Calculated properties

r2SCAN meta-GGA predicts that K2TiO3 [Cmcm] has an electron band mass of 2.20 mₑ.
HSE12s gives the (11-20) surface of SrMgPd4Sn2 [R-3m] (11.3 Å film) a calculated E_gap of 0.00 eV.
r2SCAN meta-GGA predicts that La3Pt3In8 [C2/m] has a calculated E_gap of 0.00 eV.
r2SCAN meta-GGA gives YNiGa [Pnma] a L* of 77, a CIE a* of 3, a b* value of 7 and a metric chroma C*_ab of 7.
r²SCAN with HSE06 band edges predicts that Mg_Nd in Ba2NdSbO6 [R-3] (at the chemical potential limit most favorable to the defect) (remark: further charges may be stable) has an E_form at the VBM (q = 0) of 1.33 eV and an E_form at the VBM (q = -1) of 2.30 eV.
r²SCAN+rVV10 gives Na2Mn2USe6 [C2/m] an electric field gradient V_zz at Na of -0.36 ×10²¹ V/m², a η_Q(Na) of 0.46, an absolute value of eQV_zz/h at the sodium nucleus of 0.901 MHz, a highest ν_NQR(Na) of 0.466 MHz, an electric field gradient V_zz at Mn of 0.97 ×10²¹ V/m² and a η_Q(Mn) of 0.21.
r²SCAN+U predicts that Ru2VO5 [P-1] has an average volume per atom of 11.4 Å³/atom.
DFT (PBEsol) gives ScHf2As [Cmcm] a ΔH_f of -0.67 eV/atom.
r2SCAN meta-GGA predicts that Sr2MgIn3 [Fmmm] has an interband ε_2 at 3 eV of 9.6 and an interband ε_2 at 5 eV of 3.5.
r2SCAN meta-GGA gives MnP-type WP ((001)-plane biaxial strain: +1.5%) a unit-cell parameter a of 5.823 Å, a cell parameter along the b axis of 3.315 Å, a unit cell dimension c of 6.138 Å, a density ρ of 12.04 g/cc, a ⟨d_NN⟩ of 2.468 Å and a shortest W–X distance (X in the first shell) of 2.468 Å. As measured, WP (MnP-type orthorhombic, Pnma) has a = 5.722, b = 3.243, c = 6.211 Å (300 K, Pnma setting, powder X-ray diffraction, on the paper's own axes). As measured, unstrained WP (MnP-type, Pnma) has a density of 12.3 g/cm³.
r²SCAN+U gives a statistically disordered mixed crystal of CaVScO4 [P21/c] an average volume per atom of 11.2 Å³/atom.
r²SCAN+rVV10 gives Tl2HgTcCl8 [P-1] a m_h* along [1−10] of 1.4 mₑ and an effective hole mass 7° away from the [111] direction of 26 mₑ.
r2SCAN meta-GGA predicts that MgMnScS4 [C2/c] has a compression modulus of 72 GPa.
r²SCAN+rVV10 predicts that Tl2CuI2Cl2 [I4/mmm] has a Cu-site μ_spin magnitude (incl. SOC) of 0.46 μ_B and a net spin moment μ_S from a spin-orbit calculation of 0.94 μB per formula unit.
r²SCAN+rVV10 predicts that Sr2RhP [R3m] has a Bader volume averaged over Sr sites of 35.1 Å³, a Bader volume averaged over Rh sites of 25.9 Å³ and a Bader volume averaged over P sites of 24.5 Å³.
r2SCAN meta-GGA gives AgAu6In [Amm2] a 4d orbital population per Ag atom (occupied states) of 9.8, a silver 4d band centre (filled states only, Fermi level at zero) of -4.82 eV, a 5d orbital population per Au atom (occupied states) of 9.7, a gold 5d band centre (filled states only, Fermi level at zero) of -4.49 eV, a 5s orbital population per In atom (occupied states) of 1.4 and an indium 5s band centre (filled states only, Fermi level at zero) of -6.30 eV.